At the HSE06 level, Co<sub>4</sub>SrAs<sub>12</sub> in Im-3 shows a calculated band-gap energy of 0.00 eV. At the r2SCAN+rVV10 level, Cu2CdSnTe2Se2 in Fmm2 shows a lattice vibrational free energy at 50 K of 22 meV/atom, a lattice vibrational free energy at 100 K of 15 meV/atom, a lattice vibrational free energy at 200 K of -12 meV/atom, a lattice vibrational free energy at 298 K of -50 meV/atom, a lattice vibrational free energy at 600 K of -212 meV/atom and a lattice vibrational free energy at 1000 K of -486 meV/atom. According to r2SCAN+U, OsNi<sub>2</sub>Li<sub>3</sub>O<sub>6</sub> in C2/m has a hull distance of 1 meV/atom, a mass density of 6.42 g/cm3 and an E<sub>form</sub> (SOC) of -1.664 eV/atom. According to rev-vdW-DF2, LiPO2 in P21/m (remark: without LO-TO splitting) has a highest phonon wavenumber at q = 0 (without LO–TO splitting) of 1023 cm-1. According to SevenNet-0 (machine-learned potential), Y4Ge2N in I4/mmm has a G<sub>H</sub> of 32.43 GPa, a VRH-averaged elastic modulus E of 86.60 GPa, an elastic modulus C<sub>11</sub> of 164.0 GPa, an elastic modulus C<sub>12</sub> of 54.26 GPa, an elastic modulus C<sub>13</sub> of 49.93 GPa and an elastic modulus C<sub>33</sub> of 153.4 GPa. At the vdW-DF level, ordered Ba<sub>0.8</sub>Ca<sub>0.2</sub>Te in R-3m shows a hole effective mass (harmonic mean over directions) of 0.450 m₀. At the r2SCAN shifted to the HSE06 gap level, W<sub>2</sub>K<sub>2</sub>O<sub>7</sub> in P2<sub>1</sub>/c shows a n(0) of 2.00, a high-frequency dielectric constant of 4.01, a refractive index at 589 nm of 2.06, a long-wavelength birefringence of 0.095, a birefringence at 589 nm of 0.113 and an Abbe number (ν<sub>d</sub>) of 24. At the PBEsol+DMFT level, VNiO<sub>4</sub> in C2/m (-1.5% uniaxial strain along [010]) shows a long-time d-shell moment in the paramagnet (maximum over sites) of 0.910 μB, a max. instantaneous d moment of 1.452 μB and a quasiparticle mass enhancement factor m*/m<sub>b</sub> of 3.264. According to r2SCAN, CrMoW in I4mm has an imaginary part of the interband dielectric function at 3 eV of 23 and an imaginary part of the interband dielectric function at 5 eV of 20. According to HSE03, FePb4 in P4/mcc (remark: doubtful) has a density of states within about 0.4 eV of the Fermi energy of 0.427 states/eV per atom and a highest Γ-point phonon frequency of the simulation cell of 162.7 cm-1. At the HSE06 level, the (0001) surface of Zn<sub>2</sub>SrAs<sub>2</sub> in P-3m1 (Zn termination above As, from the bulk band edges) shows a surface EA of 3.54 eV. At the LDA level, Nb6AlGa in Amm2 shows a calculated band-gap energy of 0.00 eV. At the PBEsol level, MnCdOS in Pmmn (spins 90° spiral) shows a total magnetic moment per atom of 0.00 μB/atom. At the r2SCAN level, Ir<sub>3</sub>RhCr in Cm shows a product of resistivity and electron mean free path along the least favourable axis of 12.7 ×10⁻¹⁶ Ω m² and a degree of spin polarization of the current of 2 %. At the r2SCAN+rVV10 level, Mn<sub>2</sub>CeTl<sub>3</sub>Se<sub>6</sub> in C2/m shows a saturation magnetisation μ_0M_s of 0.34 T and a spin polarisation at the Fermi level of 95 %. According to a learned potential, harmonic, on a structure that the potential relaxed and DFT didn't, B<sub>4</sub>C in Cm has a frequency of the softest zone-centre optic mode with a machine-learning interatomic potential (negative when imaginary) of 402 cm-1, a maximum phonon frequency at Γ from a machine-learned interatomic potential (no NAC) of 1610 cm-1, a lowest cell-doubling zone-boundary phonon frequency (MLIP, imaginary modes shown as negative) of 257 cm-1, a most negative phonon frequency (MLIP, 0 if no imaginary modes) of 0 cm-1, a highest phonon frequency from a machine-learned interatomic potential of 1637 cm-1 and a mean phonon frequency ⟨ω⟩ (MLIP) of 758 cm-1. Experimentally, B4C (alloy, R-3m) has a highest zone-centre phonon of 1590 cm⁻¹ (infrared spectroscopy). According to r2SCAN, the 119Sn Mössbauer resonance in SnGa<sub>3</sub>Ag<sub>4</sub>Ba<sub>2</sub> in P-4m2 has a Sn Mössbauer shift δ (w.r.t. CaSnO<sub>3</sub> or SnO<sub>2</sub>) of 2.12 mm/s, a Mössbauer quadrupole splitting of tin of 1.30 mm/s, an electric field gradient V<sub>zz</sub> at Sn of -15.7 ×10²¹ V/m² and an asymmetry parameter of the electric field gradient at Sn of 0.00. According to r2SCAN, La2Si3 in Cmcm has a mean net atomic charge of La from Bader analysis of 1.30 e and a mean net atomic charge of Si from Bader analysis of -0.87 e. According to r2SCAN, SnPd<sub>6</sub>Ca<sub>2</sub> in C2/m has a second-order elastic constant C<sub>46</sub> of -4.3 GPa. At the HLE16 level, a neutral Pd vacancy in a sheet of Pd2Se3 (20-atom cell) (remark: doubtful) shows a work function of 6.69 eV. According to r2SCAN+rVV10 shifted to the HSE06 gap, Pu<sub>2</sub>YNa<sub>3</sub>Se<sub>6</sub> in C2/m has a n(0) of 2.32, a high-frequency dielectric constant of 5.36, a refractive index at 589 nm of 2.48, a long-wavelength birefringence of 0.213, a birefringence at 589 nm of 0.323 and an absorption threshold for vertical transitions at α = 1 μm⁻¹ of 2.49 eV. According to r2SCAN, InZrHf in I4mm has a σ<sub>abs</sub>/V for a small spherical nanoparticle in water at λ = 400–700 nm of 12 μm²/μm³ and a σ<sub>abs</sub>/V for a small spherical nanoparticle in water at λ = 700–1350 nm of 4.4 μm²/μm³. At the MACE-MPA-0 (machine-learned potential) level, NiNb<sub>4</sub> in C2/m (on the lattice of Nb4Pd) shows a frequency of the lowest Γ-point optical mode (negative values denote imaginary frequencies) of 66.85 cm-1. According to r2SCAN+rVV10, K8At3Br4 in C2/m has a formation energy per atom of -1.60 eV/atom.